Simulation summary

Calculations on tetragonal TiNi6Al (#123) with DFT (r2SCAN) yield a Curie temp. of 33 K, a magnetic ordering temperature in the mean-field approximation of 38 K, a Curie–Weiss temperature of 38 K and a bandwidth of the spin-wave dispersion of 230 meV.

Calculations on triclinic V(PO4)F (#2) with r²SCAN+U yield a Curie temp. of 2.9 K, a magnetic ordering temperature in the mean-field approximation of 5.7 K, a Curie–Weiss temperature of 4.3 K, a bandwidth of the spin-wave dispersion of 6.3 meV, a magnon stiffness of 5.6 meV Å² and a magnetic exchange stiffness (Aex) of 0.03 pJ/m.

Calculations on trigonal K3Ag2NiF9 (#164) with DFT (r2SCAN) yield a Curie temp. of 387 K, a magnetic ordering temperature in the mean-field approximation of 616 K, a Curie–Weiss temperature of -346 K and a bandwidth of the spin-wave dispersion of 808 meV.

Calculations on triclinic Cu3MgV4O14 (#1) with r²SCAN+U yield a Curie temp. of 8.5 K, a magnetic ordering temperature in the mean-field approximation of 19 K, a Curie–Weiss temperature of -17 K, a bandwidth of the spin-wave dispersion of 13 meV, a magnon stiffness of 44 meV Å² and a magnetic exchange stiffness (Aex) of 0.06 pJ/m.

With DFT (r2SCAN), we obtain for cubic Ra2LuIrO6 (#225) a Curie temp. of 275 K, a magnetic ordering temperature in the mean-field approximation of 348 K, a Curie–Weiss temperature of 348 K and a bandwidth of the spin-wave dispersion of 123 meV.

With DFT (r2SCAN), we obtain for orthorhombic K2NiCrSe4 (#70) a Curie temp. of 283 K, a magnetic ordering temperature in the mean-field approximation of 449 K, a Curie–Weiss temperature of 449 K and a bandwidth of the spin-wave dispersion of 218 meV.

With DFT (r2SCAN), we obtain for cubic Ni5GaSe8 (#216) a Curie temp. of 382 K, a magnetic ordering temperature in the mean-field approximation of 502 K and a bandwidth of the spin-wave dispersion of 379 meV.

With DFT (r2SCAN), we obtain for hexagonal SrFe12O19 (#194) a Curie temp. of 752 K, a magnetic ordering temperature in the mean-field approximation of 1090 K, a Curie–Weiss temperature of -1280 K, a magnon stiffness of 557 meV Å² and a magnetic exchange stiffness (Aex) of 13 pJ/m. Measurements on it find a Curie temperature of 750 K (M-type hexaferrite).

With DFT (r2SCAN), we obtain for trigonal Sr3Fe2ZrO9 (#164) a Curie temp. of 376 K, a magnetic ordering temperature in the mean-field approximation of 709 K, a Curie–Weiss temperature of 709 K and a bandwidth of the spin-wave dispersion of 200 meV.

With r²SCAN+U, we obtain for CsMnF4 (P4/n) a Curie temp. of 60 K, a magnetic ordering temperature in the mean-field approximation of 147 K, a Curie–Weiss temperature of 147 K and a bandwidth of the spin-wave dispersion of 37 meV. When it is measured, the Curie temperature is 18.9 K. When CsMnF4 (phase not stated) is measured, the Curie-Weiss temperature is 27 K (powder, magnetic susceptibility).

Calculations on tetragonal Sr5BiNi2O10 (#139) with DFT (r2SCAN) yield a Curie temp. of 440 K, a magnetic ordering temperature in the mean-field approximation of 708 K, a Curie–Weiss temperature of 708 K and a bandwidth of the spin-wave dispersion of 1540 meV.

With r²SCAN+U, we obtain for SrCrF4 (C2/c) a Curie temp. of 8.0 K, a magnetic ordering temperature in the mean-field approximation of 13 K, a Curie–Weiss temperature of 13 K, a bandwidth of the spin-wave dispersion of 3.3 meV, a magnon stiffness of 4.1 meV Å² and a magnetic exchange stiffness (Aex) of 0.07 pJ/m.

With r²SCAN+U, we obtain for AgFeF5 (C2/c) a Curie temp. of 177 K, a magnetic ordering temperature in the mean-field approximation of 409 K, a Curie–Weiss temperature of -295 K, a bandwidth of the spin-wave dispersion of 257 meV, a magnon stiffness of 87 meV Å² and a magnetic exchange stiffness (Aex) of 1.4 pJ/m.

Calculations on monoclinic MnVO4 (#7) with r²SCAN+U yield a Curie temp. of 93 K, a magnetic ordering temperature in the mean-field approximation of 123 K, a Curie–Weiss temperature of 123 K, a bandwidth of the spin-wave dispersion of 26 meV, a magnon stiffness of 47 meV Å² and a magnetic exchange stiffness (Aex) of 1.2 pJ/m.

Calculations on Cs2Rb(CO3)2 (C2/m) with DFT (r2SCAN) yield a Curie temp. of 9.2 K.